Simulation summary

r2SCAN predicts that CuGaSnS4 (I-4) has a Ga NQCC (absolute value) of 0.400 MHz, a highest pure quadrupole resonance frequency of gallium of 0.200 MHz, an electric field gradient (EFG) V<sub>zz</sub> at tin nuclei of -0.31 ×10²¹ V/m², an EFG asymmetry parameter η at the Sn site of 0.00, an electric field gradient (EFG) V<sub>zz</sub> at sulfur nuclei of -12.6 ×10²¹ V/m² and an EFG asymmetry parameter η at the S site of 0.80. BLYP gives YGa (Cmcm, No. 63) a magnetization M of 0.00 μ_B/atom. PBEsol gives HfSc<sub>3</sub>Ta<sub>4</sub>Ga<sub>4</sub> (I4mm, No. 107) a lowest zone-center optical phonon frequency (negative if imaginary) of 51.87 cm-1. HSE06 gives CoInGaO<sub>4</sub> (Imma, No. 74) a largest magnitude of the magnetisation integrated over one Co-centred atomic sphere of 2.64 μB. r2SCAN predicts that La<sub>6</sub>In<sub>2</sub>C (Fm-3m, No. 225) has a crystal density of 6.48 g cm⁻³, an E<sub>hull</sub> (compound itself excluded from the hull) of 4 meV per atom, a cohesion energy of 4.46 eV per atom and a density of states at the Fermi level of 0.56 per eV per atom. r²SCAN+rVV10 with HSE06 band edges gives the cobalt(10-10)/ML gallium telluride junction (remark: this method failed a lab check: a barrier's change between two contacts, against spectra) a Schottky barrier to the conduction band of 0.632 eV and a Schottky barrier to the valence band of 1.49 eV. vdW-DF3-opt2 predicts that GaAl<sub>3</sub>P<sub>2</sub>As<sub>2</sub> (Amm2, No. 38) has a mean atomic volume of 21.9 A^3/atom. r2SCAN predicts that Y<sub>3</sub>Rh<sub>9</sub>Sn<sub>3</sub>B<sub>2</sub> (P-62m, No. 189) has a mean atoms-in-molecules (AIM) charge on Y of 1.72 e, a mean atoms-in-molecules (AIM) charge on Rh of -0.71 e, a mean atoms-in-molecules (AIM) charge on Sn of 0.51 e and a mean atoms-in-molecules (AIM) charge on B of -0.15 e. PBE0 gives W<sub>3</sub>MoSe<sub>8</sub> (P-6m2, No. 187) ((0001)-plane biaxial strain: -1.2%) a calculated band-gap energy of 2.15 eV. HSE06 predicts that the (100) surface of Sn2Se3S (P-1) (ending in 3 Se over S, from the bulk band edges) has a surface electron affinity (EA) of 5.47 eV. r2SCAN gives Y<sub>4</sub>SiCSb (Cmcm, No. 63) a nearest-neighbour Y–C distance of 2.37 Å, a nearest-neighbour Y–Si distance of 3.02 Å and a nearest-neighbour Y–Sb distance of 3.05 Å. r2SCAN predicts that Zr<sub>3</sub>O<sub>3</sub>N<sub>2</sub> (Cm, No. 8) has an effective mass of electrons along the crystallographic b axis of 0.48 mₑ, an electron effective mass along a direction 19° from [100] of 2.5 mₑ and an electron effective mass along a direction 19° from the reciprocal axis c* of 10 mₑ. r2SCAN predicts that manganous ferrocyanide (P-31m, No. 162) has a magnetization M of 0.00 μ_B/atom. r2SCAN predicts that Tl<sub>2</sub>AgAl<sub>3</sub>Si<sub>3</sub>O<sub>12</sub> (Cc, No. 9) has a mean atomic volume of 17.7 A^3/atom. r2SCAN gives Sr<sub>7</sub>Zr(BO<sub>3</sub>)<sub>6</sub> (R-3, No. 148) a strongest IR peak position of 1150 cm-1, a highest infrared intensity among the vibrational modes of 6712 km/mol, a combined IR intensity of all vibrational modes of 25392 km/mol and a maximum polar LO phonon wavenumber of 1393 cm-1. r2SCAN gives Sc<sub>4</sub>IrGe<sub>8</sub> (Pmm2, No. 25) a density of states at the Fermi level with spin-orbit coupling of 0.36 per eV per atom. r²SCANh predicts that magnesium thioaluminate (Pnma, No. 62) has a calculated min. direct gap of 4.15 eV, a crystal density of 2.56 g cm⁻³ and an E<sub>hull</sub> (compound itself excluded from the hull) of -32 meV per atom. In experiments on MgAl2S4 (Pnma), the optical gap is 4.33 eV (at 13 K, by optical absorption, on a single crystal). r²SCAN+rVV10 and r²SCAN gives TlNb2PS10 (Pc) a 11 component of the elastic stiffness tensor in Voigt notation of 35.9 GPa, a 12 component of the elastic stiffness tensor in Voigt notation of 10.8 GPa, a 13 component of the elastic stiffness tensor in Voigt notation of 17.6 GPa, a 22 component of the elastic stiffness tensor in Voigt notation of 35.9 GPa, a 23 component of the elastic stiffness tensor in Voigt notation of 15.7 GPa and a 33 component of the elastic stiffness tensor in Voigt notation of 91.7 GPa. r2SCAN predicts that Zr<sub>2</sub>NbAu (P4/mmm, No. 123) has a ρ × λ (worst axis) of 11.1 ×10⁻¹⁶ Ω m². HSE06 predicts that Li<sub>2</sub>FeF<sub>5</sub> (C2/c, No. 15) has a calculated min. direct gap of 4.98 eV. r²SCAN+U gives a (0 0 1) slab of SrVO<sub>3</sub> (P2<sub>1</sub>/m, No. 11) (top layer O, then Sr) a magnetic moment within the atomic spheres of the uppermost V atoms of 0.74 μB. PBEsol gives beta-zirconium monosilicide a mean atomic volume of 17.2 A^3/atom. Measurements on it find a volume of 17.49 Å³/atom (diffraction). r2SCAN predicts that weberite-type Ho<sub>3</sub>TaO<sub>7</sub> (absolute temperature 300 K) has a κ<sub>L</sub> of 2.6 W/(m K), a lattice thermal conductivity without isotope scattering of 2.6 W/(m K), a lattice thermal conductivity at a grain size of 100 nm of 2.0 W/(m K), a phonon thermal diffusivity D<sub>ph</sub> of 1.0 mm²/s, a C<sub>V</sub>/V of 2.51 MJ/(m³ K) and a heat-capacity-weighted phonon–phonon linewidth in per cent of frequency of 3.7. r2SCAN predicts that FrPbSn (P4/nmm, No. 129) has a DOS(E<sub>F</sub>) of 0.23 per eV per atom. r2SCAN gives Ca<sub>2</sub>Co<sub>2</sub>Rh<sub>2</sub>IrB<sub>4</sub> (Fmmm, No. 69) a B NQCC (absolute value) of 0.798 MHz and a highest pure quadrupole resonance frequency of boron of 0.425 MHz. AK13 predicts that thiocarbamide (P2<sub>1</sub>2<sub>1</sub>2, No. 18) (at p = 0.5 GPa) (remark: doubtful) has a directionally averaged hole effective mass (harmonic mean) of 2.635 mₑ. HSE06 gives K6MnSe4 (P63mc) a calculated band-gap energy of 2.58 eV. LDA gives Ga2Al2Sb3P7 (Imm2) a mean density of states in a window of roughly ±0.4 eV centred on E<sub>F</sub> of 0.283 states/eV per atom. r2SCAN predicts that ScZr<sub>2</sub>Sn (P4/mmm, No. 123) has an E<sub>form</sub> of -0.40 eV per atom. r2SCAN predicts that Fe<sub>8</sub>Co<sub>2</sub>Si (C2/m, No. 12) has an E<sub>form</sub> of -0.12 eV per atom. r2SCAN predicts that MgNiRuSi (F-43m, No. 216) has an unscreened free-carrier plasma energy ħω_p of 4.68 eV, a first (lowest) plasmon energy of 20.36 eV, a solar-weighted absorptance of an optically thick sample of 45 %, a visible light transmittance of a 10 nm film of 30 % and a mean interband ε″ (800–2500 nm) of 29. PBEsol gives MoRh2Al3 (P4/mmm) a lowest zone-center optical phonon frequency (negative if imaginary) of 118.2 cm-1.